Cu4 Ti3 (I4/mmm), (001) biaxial strain, ε = +1% / PBEsol+DMFT / γ: 15.589 mJ/(mol K²)
manganese aluminium boride MAB phase (Mn2AlB2) (Cmmm), (100) biaxial strain, ε = +1.2% / PBEsol+DMFT / γ: 22.860 mJ/(mol K²)
Co3PtN (Pm-3m), +2% biaxial strain in the (001) plane / PBEsol+DMFT / γ: 93.55 mJ/(mol K²)
Al2 Co3 W1 (P4/mmm) / PBEsol+DMFT / γ: 7.416 mJ/(mol K²)
VSi2 (Fddd), -1.5% biaxial strain in the (100) plane / PBEsol+DMFT / γ: 4.323 mJ/(mol K²) [measured: unstrained VSi2 (P6222): Sommerfeld coefficient = 6.06 mJ/(mol K²) (low-temperature specific heat)]
Nb4 W5 (I4/mmm), under uniaxial strain of +1.2% in the [110] direction / PBEsol+DMFT / γ: 12.303 mJ/(mol K²)
hexagonal Ni3In, under uniaxial strain of -1.6% in the [0001] direction / PBEsol+DMFT / γ: 28.452 mJ/(mol K²) [measured: Ni3In (P63/mmc): Sommerfeld coefficient = 51.6 mJ/(mol K²) (with the phonons' share taken from Ni₃Sn, at a low temperature, from the heat capacity, on a sintered polycrystal)]
TlRhSe2 (R-3m) / PBEsol+DMFT / γ: 3.008 mJ/(mol K²)
Nb1 S1 Se7 W3 (P3m1) / PBEsol+DMFT / γ: 7.84 mJ/(mol K²)
LaPd5Ge2 (C2/m) / PBEsol+DMFT / γ: 8.776 mJ/(mol K²)
Cr1 Rh2 (P63/mmc), (11-20) biaxial strain, ε = +2% / PBEsol+DMFT / γ: 7.701 mJ/(mol K²)
Heusler TiCo2Si / PBEsol+DMFT / γ: 20.564 mJ/(mol K²)
C1 Ge3 Sn2 V2 (Pmm2) / PBEsol+DMFT / γ: 24.128 mJ/(mol K²)
Au2 Ni1, (001)-oriented film, approx. thickness 13 Å, Cu instead of the outermost Au / PBEsol+DMFT / γ: 10.740 mJ/(mol K²)
In3 Ti1 (I4/mmm) / PBEsol+DMFT / γ: 5.652 mJ/(mol K²)
Ni2 W1, (110)-oriented film, ~11 Å thick ({111} of the parent cubic lattice), outermost Ni replaced by Pd / PBEsol+DMFT / γ: 5.256 mJ/(mol K²)
Ge1 Ni7 (Fm-3m), (001) biaxial strain, ε = +2.4% / PBEsol+DMFT / γ: 83.20 mJ/(mol K²)
As2 La1 Pd1 (R-3m) / PBEsol+DMFT / γ: 5.308 mJ/(mol K²)
Co2Pt2NiAl5 (Amm2), -1.2% uniaxial strain along [010] / PBEsol+DMFT / γ: 19.75 mJ/(mol K²)
Cu2 Se4 Si1 (I-42m), (110) biaxial strain, ε = +2.4% / PBEsol+DMFT / γ: 13.811 mJ/(mol K²)
Co1 Ir1 V1 (P63/mmc) / PBEsol+DMFT / γ: 5.994 mJ/(mol K²)
IrRh2In4 (R-3m), (10-11) surface, 3.8 Å film / PBEsol+DMFT / γ: 15.925 mJ/(mol K²)
Co3 Ge1 La2 (R-3m) / PBEsol+DMFT / γ: 15.000 mJ/(mol K²)
Al1 Ti2 W1 (P42/mmc) / PBEsol+DMFT / γ: 19.420 mJ/(mol K²)
B2 HfRh / PBEsol+DMFT / γ: 4.316 mJ/(mol K²) [measured: HfRh (phase not stated): Sommerfeld coefficient = 2.5 mJ/(mol K²) (annealed 2 h at 1300 °C, low-temperature specific heat)]
Ba1 Ni1 Sb1 (P213) / PBEsol+DMFT / γ: 4.095 mJ/(mol K²)
Al1 Mo1 (Pmma) / PBEsol+DMFT / γ: 2.912 mJ/(mol K²)
Co1 Ru3 (P63/mmc) / PBEsol+DMFT / γ: 14.764 mJ/(mol K²)
Cr1 O6 Rb1 Te1 (P312) / PBEsol+DMFT / γ: 44.010 mJ/(mol K²)
As1 Fe2 N1 Sr1 (Cmcm), (100)-oriented surface, 3.9 Å thick layer / PBEsol+DMFT / γ: 37.355 mJ/(mol K²)
Hf2ZrVN4 (P3m1), on the lattice of Hf2ZrTaN4 / PBEsol+DMFT / γ: 15.728 mJ/(mol K²)
Bi1 Fe1 La3 (R3m) / PBEsol+DMFT / γ: 12.020 mJ/(mol K²)